Values from experiment

Pb (Fm-3m, 4 atoms per cell, polycrystal, 298 K, X-ray powder diffraction) by measurement -> conventional cell volume 121 Å³
CsBr (CsCl type (B2), Pm-3m, 2 atoms per cell, 298 K) by measurement -> conventional cell volume 79 Å³
HoCoC2 (Amm2, Z = 2, polycrystal, 295 K, powder XRD) by measurement -> conventional cell volume 96 Å³
Fe3Al (BiF3 type (D03), Fm-3m, Z = 4) by measurement -> conventional cell volume 194 Å³
CuIr2S4 (cuproiridisite, Fd-3m, Z = 8) by measurement -> conventional cell volume 976 Å³
Cd3P2 (tetragonal, P42/nmc, Z = 8) by measurement -> conventional cell volume 945 Å³
Zr6FeTe2 (P-62m, Z = 1, powder XRD) by measurement -> conventional cell volume 189 Å³
C11H6ClMnO4S (P-1, 48 atoms per cell, 133 K, diffraction) by measurement -> conventional cell volume 619 Å³
HgGa2Se4 (defect chalcopyrite, I-4, Z = 2, 298 K) by measurement -> conventional cell volume 352 Å³
Pb4Fe3O8Cl (P4/mmm, Z = 1, 295 K, neutron powder diffraction) by measurement -> conventional cell volume 235 Å³
ReAgH3C2N3O4 (P-1, 56 atoms per cell, 296 K, diffraction) by measurement -> conventional cell volume 689 Å³
ZrRhSn (P-62c, 18 atoms per cell, X-ray diffraction) by measurement -> conventional cell volume 337 Å³
Sr2Mn3As2O2 (I4/mmm, Z = 2, powder X-ray diffraction) by measurement -> conventional cell volume 323 Å³
Mg2Tb (MgZn2 type, P63/mmc, 12 atoms per cell) by measurement -> conventional cell volume 311 Å³
UPSe (P4/nmm, Z = 2, X-ray powder diffraction) by measurement -> conventional cell volume 128 Å³
Ce2O3 (hexagonal La2O3 type, P-3m1, 5 atoms per cell) by measurement -> conventional cell volume 79 Å³
NaBrO3 (cubic, P213, Z = 4) by measurement -> conventional cell volume 301 Å³
Zn4B6SO12 (I-43m, Z = 2, 100 K, diffraction) by measurement -> conventional cell volume 445 Å³
GdCrO3 (Pnma, 20 atoms per cell, diffraction) by measurement -> conventional cell volume 223 Å³
Fe2O3 (corundum type (alpha), R-3c, hexagonal axes, Z = 6, single crystal, hexagonal setting, single-crystal synchrotron XRD) by measurement -> conventional cell volume 302 Å³
TmB2C2 (P4/mbm, Z = 2, diffraction) by measurement -> conventional cell volume 99 Å³
Cr2Te3 (trigonal Cr2S3 type, P-31c, 20 atoms per cell, 85 K, neutron diffraction) by measurement -> conventional cell volume 476 Å³
NpRu2 (Fd-3m, 24 atoms per cell) by measurement -> conventional cell volume 413 Å³
Tb2Ge2Ru (C2/m, Z = 4, diffraction) by measurement -> conventional cell volume 412 Å³